Computed values

compound & symmetry & method & remark & result & measured \\
\hline
AgInSnSe4 & I-4 & SCAN & doubtful: it includes the strain energy of another functional's geometry & E$_{form}$ -0.42 eV/atom & - \\
TiO & P-62m & PBEsol & - & atomic volume 10.1 Å³ per atom & TiO (Fm-3m): volume = 9.89 Å³/atom (diffraction) \\